Crystal & Space group & Case & Functional & Remark & Result & lab value \\
\hline
Ag3In2(PO4)3 & C2/c & - & r2SCAN meta-GGA & - & electron effective mass perpendicular to the bc plane 0.40 m_0; m_e* along c 0.41 m_0; electron effective mass along b 0.41 m_0 & - \\
Pt₅IrMg₆ & #10 & - & r2SCAN meta-GGA & - & second-order elastic constant C11 239 GPa; second-order elastic constant C12 114 GPa; second-order elastic constant C13 56.8 GPa; second-order elastic constant C22 208 GPa; second-order elastic constant C23 110 GPa; second-order elastic constant C33 246 GPa & - \\
A15 Mo3Ge & Pm-3n & - & r2SCAN meta-GGA & - & phonon cutoff energy 38 meV & - \\
Ca2Cu3 & Immm & - & r2SCAN meta-GGA & - & interband imaginary permittivity ε″ at 3 eV 6.6; interband imaginary permittivity ε″ at 5 eV 3.7 & - \\
tetragonal TlSe & #140 & - & r2SCAN+D3 & - & a 8.048 Å; c-axis lattice parameter 7.037 Å & a = 8.03, c = 7.014 Å \\
Al₂Ag₂La & #139 & -0.75% isotropic strain within the (110) plane & HSE06 hybrid DFT & - & frequency of the lowest Γ-point optical mode (negative values denote imaginary frequencies) 57.06 cm^-1 & - \\
Ba2BiTaO6 & C2/m & - & DFT (PBEsol) & - & computed electronic band gap 2.37 eV & Ba2BiTaO6 (R-3): band gap = 3.2 eV (film, 40 nm, optical absorption) \\
corundum-type Ta₂Mg₄O₉ & - & XPS Mg 2p signal, reference: magnesium, in space group 194 & r2SCAN meta-GGA & - & E_B referred to the valence-band maximum (VBM) 47.64 eV; BE shift -1.86 eV; ΔBE (initial-state contribution) -4.09 eV; screening correction to the initial-state core-level shift 2.22 eV & - \\
Ba2ThO4 & Pbam & - & HSE06 hybrid DFT & - & computed E_g (direct) 4.68 eV; computed fundamental gap including spin–orbit effects 4.30 eV; computed spin-orbit-corrected direct band-gap energy 4.50 eV & - \\
amorphous Ta61Bi29Al10 oxide & - & - & r2SCAN+rVV10 & a learned potential made the glass & ρ 7.84 g/cm³ & - \\
TaI₂Cl₃ & #2 & Clᵢ, host decomposition products as atomic reservoirs & r2SCAN+rVV10 with HSE06 band edges & - & E_form (E_F at midgap) 2.33 eV & - \\
Ti₂ZrN₃ & #139 & under uniaxial strain of -0.75% in the [110] direction & PBEsol+DMFT & - & maximum long-time d-shell magnetic moment in the paramagnetic phase 0.091 Bohr magnetons; largest equal-time local magnetic moment of any d shell 1.441 Bohr magnetons; quasiparticle mass enhancement 1.180 & - \\